Calculated properties

Calculations on CsLiAm2O4 (Cmcm) with r2SCAN yield a formation energy per atom of -2.63 eV per atom.
Calculations on Na$_6$CdI$_8$ (Fm-3m, cubic) with r2SCAN+rVV10 yield a formation energy per atom of -1.31 eV per atom.
With r2SCAN+D3, we obtain for OsGe$_2$ (C2/m, monoclinic) a formation energy per atom of -0.09 eV per atom.
With r2SCAN, we obtain for NaBaB5O9 (P21/c) a formation energy per atom of -2.73 eV per atom.
With rev-vdW-DF2, we obtain for CoAsO4 (C2/m) a formation energy per atom of -1.25 eV per atom.
With r2SCAN+SOC, we obtain for ScRhAs (P-62m, hexagonal) (remark: doubtful: it includes the strain energy of another functional's geometry) a formation energy per atom of -1.23 eV per atom.
With LDA, we obtain for TaNb2Ru5 (Pbam) (remark: doubtful: it includes the strain energy of another functional's geometry) a formation energy per atom of -0.25 eV per atom.
With HSE06, we obtain for In3GaSb4 (P-4m2) a formation energy per atom of -0.22 eV per atom.
With r2SCAN+D4, we obtain for CsTmZnTe$_3$ (Cmcm, orthorhombic) a formation energy per atom of -1.28 eV per atom.
Calculations on Ir2ZnGa (P4/mmm) with HSE06 (remark: doubtful: it includes the strain energy of another functional's geometry) yield a formation energy per atom of -0.50 eV per atom.
Calculations on AgCuIn$_2$Te$_3$S (Cm, monoclinic) with r2SCAN yield a formation energy per atom of -0.41 eV per atom.
When BaH2 (Pnma) is measured, the formation enthalpy is -178.7 kJ/mol (298 K, standard enthalpy quoted from the National Bureau of Standards tables). With r2SCAN, we obtain for BaH$_2$ (Pnma, orthorhombic) a formation energy per atom of -0.64 eV per atom.
With LDA, we obtain for CrAgTe$_4$ (P2/m, monoclinic) (remark: not the ground state; doubtful: it includes the strain energy of another functional's geometry) a formation energy per atom of 0.04 eV per atom.
Calculations on GaAl4Sb2N3 (C2) with PBEsol yield a formation energy per atom of -0.48 eV per atom.
With PBEsol, we obtain for SrMgNiPdSi$_2$ (P2/m, monoclinic) a formation energy per atom of -0.61 eV per atom.
Calculations on LaCu$_4$In (F-43m, cubic) with SevenNet-0 (machine-learned potential) yield a formation energy per atom of -0.22 eV per atom.
When CrS (C2/c) is measured, the formation enthalpy is -155.65 kJ/mol (monoclinic, 298 K). Calculations on CrS (C2/c) with PBE yield a formation energy per atom of -0.52 eV per atom.
With r2SCAN, we obtain for KCu3F9 (Amm2) a formation energy per atom of -1.96 eV per atom.
Calculations on Sn4Sb3 (R-3m) with r2SCAN+rVV10 yield a formation energy per atom of -0.01 eV per atom.
With r2SCAN+U+rVV10, we obtain for triclinic CoSeO4·5H2O (P-1) a formation energy per atom of -1.07 eV per atom.
Calculations on AuSn$_2$As$_3$ (Cc, monoclinic) with r2SCAN+rVV10 yield a formation energy per atom of -0.03 eV per atom.
With PBEsol, we obtain for AlVO4 (F-43m) a formation energy per atom of -2.66 eV per atom.
With r2SCAN+rVV10, we obtain for Rb$_4$NaPa$_3$Te$_8$ (R-3m, rhombohedral) a formation energy per atom of -1.20 eV per atom.
Calculations on Rh$_3$Sn$_4$ (C2/m, monoclinic) with r2SCAN yield a formation energy per atom of -0.41 eV per atom.
Calculations on half-Heusler TiIrAs with r2SCAN yield a formation energy per atom of -0.97 eV per atom.
Calculations on cubic Laves phase YbAl$_2$ with rev-vdW-DF2 yield a formation energy per atom of -0.44 eV per atom.
With PBEsol, we obtain for Sc$_2$CoRh$_3$Sn$_2$ (Fmmm, orthorhombic) a formation energy per atom of -0.71 eV per atom.
With vdW-DF-cx, we obtain for V6O (P-31m) a formation energy per atom of -0.53 eV per atom.
With PBEsol, we obtain for MgSc$_2$Hf (P4/mmm, tetragonal) a formation energy per atom of -0.03 eV per atom.
Calculations on Mn$_2$Al (I4/mmm, tetragonal) with optPBE-vdW yield a formation energy per atom of -0.28 eV per atom.
With r2SCAN, we obtain for SrGa$_2$Te$_4$ (Cccm, orthorhombic) a formation energy per atom of -0.89 eV per atom.
With r2SCAN+D4, we obtain for Pt$_2$Te$_3$ (R-3m, rhombohedral) a formation energy per atom of -0.42 eV per atom.